Simulation summary

BLYP run on WHf2C3 (P-3m1, trigonal) finished: atomic volume = 12.1 A^3/atom
r²SCAN run on In6Ga2Sb5PAs2 (Cm, monoclinic) finished: atomic volume = 30.7 A^3/atom
SevenNet-l3i5 (machine-learned potential) run on Pd3CoHf2Ge3 (Amm2, orthorhombic) (remark: doubtful: it relaxed to a cell whose proportions differ from the given one's by over 8%) finished: atomic volume = 16.2 A^3/atom
r2SCAN+U+rVV10 run on CsCdVBr6 (C2) finished: atomic volume = 36.6 A^3/atom
r²SCAN run on KAsBrF3 (P-1, triclinic) finished: atomic volume = 20.3 A^3/atom
LDA run on Al3Rh2Pd (P-3m1, trigonal) finished: atomic volume = 13.2 A^3/atom
PBEsol run on scheelite-type NaO4I (I41/a, tetragonal), +1% isotropic strain within the (001) plane finished: atomic volume = 14.1 A^3/atom [observed: unstrained NaO4I (I41/a): volume 14.18 Å³/atom (diffraction)]
PBEsol run on Ba3SrCo2O9 (P-3m1) finished: atomic volume = 14.2 A^3/atom
r2SCAN+U run on Nb2Ti2La3Ba2O15 (P-3c1, trigonal) finished: atomic volume = 13.4 A^3/atom
r2SCAN+U run on Cu7SrF12 (Immm, orthorhombic) finished: atomic volume = 12.0 A^3/atom
HISS run on Mo3W5 (Cmmm) finished: atomic volume = 15.6 A^3/atom
optB86b-vdW run on Mg2SiGePSb3 (P1, triclinic) finished: atomic volume = 28.4 A^3/atom